Calculated properties

## Ba₄TeSeI₂ [P2/m, No. 10]
r2SCAN+rVV10 results
n(Se 4p) per atom summed over filled states: 5.4
mean energy of the filled selenium 4p states measured from the Fermi level: -3.89 eV
n(I 5p) per atom summed over filled states: 5.7
mean energy of the filled iodine 5p states measured from the Fermi level: -5.60 eV

## IrO₂(110) (P4₂/mnm) grown on ThP(100) (Fm-3m)
r2SCAN+rVV10 results
work of separation (WoS): 3.52 J/m^2
shortest distance across the interface: 2.24 Å
Φ(IrO₂) − Φ(ThP): 3.30 eV

## Sc₅GeBi₂ [Pnma, No. 62]
r2SCAN results
average Sc Bader charge: 1.25 e
average Ge Bader charge: -2.42 e
average Bi Bader charge: -1.91 e

## Ca₂InN [Cmcm, No. 63]
r2SCAN + SOC results
remark: The undoped crystal's own electrons and holes change the coefficient by 10 μV/K or more up to 10²¹ per cm³ at 300 K, up to 10²¹ at 600 K and up to 10²¹ at 900 K, and the second set's often at heavier doping and lower temperature too. Those values hang on the overlap, and on giving electrons and holes the same relaxation time. r2SCAN can close a real gap. HSE06 gives these bands no gap
σ/τ (undoped, 300 K): 140 ×10¹⁸ per Ω m s
σ/τ (undoped, 600 K): 140 ×10¹⁸ per Ω m s
σ/τ (undoped, 900 K): 140 ×10¹⁸ per Ω m s

## PtZn2Al [P63/mmc]
PBEsol results
c33: 189.1 GPa
c44: 39.24 GPa
Hill-averaged Poisson ratio: 0.343
speed of sound (longitudinal, polycrystalline): 4.574 km/s
shear sound speed (polycrystalline): 2.237 km/s
Debye characteristic temperature from elastic data: 301.5 K

## SrTeO₄ [C2/c, No. 15]
r2SCAN results
electron band mass: 0.48 m0

## Dy₂MoO₆ [C2/c, No. 15]
r2SCAN results
K/G: 2.22
longitudinal elastic wave velocity (vl): 5.28 km/s
S-wave velocity VS: 2.80 km/s
average sound speed v_avg: 3.13 km/s
θ_Debye: 400 K
minimum lattice contribution to the thermal conductivity: 1.1 W/(m·K)

## LaScAu₄In₂ [R-3m, No. 166]
r2SCAN results
η of the EFG at In: 0.00
magnitude of e²qQ/h at the In site: 12.6 MHz
highest pure quadrupole resonance frequency of indium: 2.10 MHz

## GaP(110) (F-43m)/AlInP₂(112) (P-4m2) [zincblende (110)] interface, fit 2
r2SCAN+rVV10 results
remark: not checked against measurements
valence-band offset (GaP minus AlInP₂): 0.11 eV
conduction-band offset (GaP minus AlInP₂): 0.09 eV

## Rb3HS [P-1]
r2SCAN+rVV10 shifted to the HSE06 gap results
zero-frequency electronic refractive index: 1.74
electronic contribution to the dielectric constant: 3.03
optical constant n at 589 nm: 1.81
long-wavelength birefringence: 0.015
birefringence value (Δn) at λ = 589 nm: 0.019
νd: 14

## ScMg2Pd3 [Cmmm]
r2SCAN results
worst-axis ρ0λ: 17.4 ×10⁻¹⁶ Ω m²

## 2-MnP4 [P-1]
PBEsol results
mean atomic volume: 14.2 Å³/atom
observed: volume 14.61 Å³/atom (diffraction)

## Fr₅AgSb₂ [R-3m, No. 166]
r2SCAN+rVV10 shifted to the HSE06 gap results
computed optical absorption onset relative to Eg: 0.73 eV
absorption threshold for vertical transitions at α = 10 μm⁻¹: 1.86 eV
direct-transition absorption coefficient α(589 nm): 21 per μm
photovoltaic efficiency limit of a 0.5 μm film from direct optical transitions: 13.4 %

## Ba₂Cu₃ScO₆ [P4/mmm, No. 123]
r2SCAN results
spacing between the uppermost valence band and the next one of like spin: 0.00 eV

## Na2Ti3O7-type Li₂Ti₃O₇
r2SCAN results
electron polaron coupling constant α: 4.36
electron polaron stabilization energy: 406 meV
effective longitudinal optical phonon frequency: 89 meV

## SrAg₄In₂Al [R-3m, No. 166]
r2SCAN results
ε′(633 nm): -13
imaginary part of the dielectric constant at a wavelength of 633 nm: 22

## Sr2MnO4 [I4/mmm]
r2SCAN+U results
G: 85.1 GPa
Young's modulus: 212 GPa
Poisson's ratio (μ): 0.24
ρ_calc: 5.45 g/cc
hydrostatic bulk modulus: 137 GPa
universal anisotropy index A^U: 0.10
observed: bulk modulus 129 GPa (layered perovskite, quoted from earlier high-pressure experiment)

## MgZr2Au [P4mm]
r2SCAN results
Drude plasma energy ħΩ_p: 3.94 eV
root-mean-square Fermi velocity: 5.68 ×10⁵ m/s
product of resistivity and mean free path: 19.2 ×10⁻¹⁶ Ω m²
minimum plasma energy ħω_p: 3.88 eV
maximum plasma frequency: 3.98 eV
ρ0λ along the best axis: 18.6 ×10⁻¹⁶ Ω m²

## Hf₂V₃Co (02-21) surface [R-3m, No. 166], NM calculation
r2SCAN results
workfunction: 4.14 eV

## SrPdPt2 [R-3m]
r2SCAN results
n(Pd 4d) per atom summed over filled states: 9.4
mean energy of the filled palladium 4d states measured from the Fermi level: -2.66 eV
n(Pt 5d) per atom summed over filled states: 9.1
mean energy of the filled platinum 5d states measured from the Fermi level: -3.05 eV

## K₂WOCl₅ [I4mm, No. 107]
r2SCAN+U+rVV10 results
m*_DOS (electrons): 4.2 m0
effective density of states in the conduction band at 300 K: 2.2e+20 cm^-3
energy separation to the next conduction band of the same spin: 0.03 eV
mh*: 7.9 m0
mh* (DOS): 8.5 m0
effective density of states in the valence band at 300 K: 6.2e+20 cm^-3

## TlPb₂YCl₈ [P2/m, No. 10]
r2SCAN+rVV10 shifted to the HSE06 gap results
absorption threshold for vertical transitions at α = 1 μm⁻¹: 4.49 eV
computed optical absorption onset relative to Eg: 0.47 eV
absorption threshold for vertical transitions at α = 10 μm⁻¹: 4.94 eV
direct-transition absorption coefficient α(589 nm): 0.00 per μm
photovoltaic efficiency limit of a 0.5 μm film from direct optical transitions: 0.0 %

## Mg₂AuInS₄ [Cm, No. 8]
HSE06 results
computed minimum direct energy gap: 1.29 eV
computed electronic band gap Eg with SOC included: 1.17 eV
ρ_calc: 4.30 g/cc
energy above the lowest-energy combination of other phases: 81 meV per atom

## HgMnS2 [R-3m]
r2SCAN results
largest spin magnetic moment in an atom-centered sphere: 3.10 Bohr magnetons

## FeIr₃ [Pm-3m, No. 221], 300 K
r2SCAN results
remark: metallic, and in good metals electrons carry most of the heat; the lattice part leaves out scattering by electrons, so may be too high
PBEsol Wiedemann-Franz electronic thermal conductivity κel at 300 K: 37 W/(m·K)
lattice thermal conductivity (kL): 8.5 W/(m·K)
κ_lat without phonon-isotope scattering: 8.5 W/(m·K)
lattice thermal conductivity κL for 100 nm grains: 5.9 W/(m·K)
lattice contribution to the thermal diffusivity: 2.9 mm²/s
CV/V: 2.88 MJ/(m³ K)
mode-heat-capacity-weighted average anharmonic linewidth as a percentage of frequency: 1.5

## SrCa(O₂)₂ [C2, No. 5], positive charge carriers (holes)
HSE06 + SOC results
Seebeck coefficient S at T = 900 K and doping concentration 1e+18 cm⁻³: 810 uV/K
Seebeck coefficient S at T = 900 K and doping concentration 1e+19 cm⁻³: 612 uV/K
Seebeck coefficient S at T = 900 K and doping concentration 1e+20 cm⁻³: 416 uV/K
Seebeck coefficient S at T = 900 K and doping concentration 1e+21 cm⁻³: 236 uV/K

## Rb₂ZnAlAs₂Br [P3m1, No. 156]
r2SCAN results
mean atomic volume: 28.8 Å³/atom

## Ag₄SnP₁₀ [R3m, No. 160], 300 K
r2SCAN results
cubic force at classical thermal amplitudes (% of harmonic): 17
four-phonon scattering as a percentage of all scattering of heat-carrying phonons: 13
percent of lattice heat conduction due to interband phonon tunneling: 6

## La₂HfPt₃Ge₄ [P-4m2, No. 115]
r2SCAN results
electric field gradient Vzz at La: 4.72 ×10²¹ V/m²
η of the EFG at La: 0.66
magnitude of e²qQ/h at the La site: 23.5 MHz
highest pure quadrupole resonance frequency of lanthanum: 4.80 MHz
η of the EFG at Hf: 0.00

## Au on GaSb(001)
r2SCAN with HSE06 band edges results
remark: this method failed a lab check: a barrier's change between two contacts on one III–V crystal; this method failed a lab check: a barrier's change between two nitrides or other such compounds on Si or Ge
ΦBn: 0.43 eV
ΦBp: 0.11 eV
observed: Au on GaSb: Schottky barrier for electrons 0.6 eV (n-type, not corrected for image-force lowering, internal photoemission yield), Schottky barrier for holes 0.07 eV (interface Fermi level relative to valence band maximum)

## CaIn2As2 [R-3m], electrons
r2SCAN + SOC results
remark: The undoped crystal's own electrons and holes change the coefficient by 10 μV/K or more up to 10¹⁸ per cm³ at 600 K and up to 10¹⁹ at 900 K, and the second set's often at heavier doping and lower temperature too. Those values hang on the gap, and on giving electrons and holes the same relaxation time. r2SCAN usually makes a gap too narrow. HSE06 gives these bands a gap of 0.44 eV
maximum S²σ/τ at 600 K for abs(S) ≥ 100 μV/K: 18 ×10¹⁰ W/(m K² s)

## Ba₆Cu₁₁F₃₄ [P-1, No. 2]
r2SCAN+U results
computed minimum direct energy gap: 2.83 eV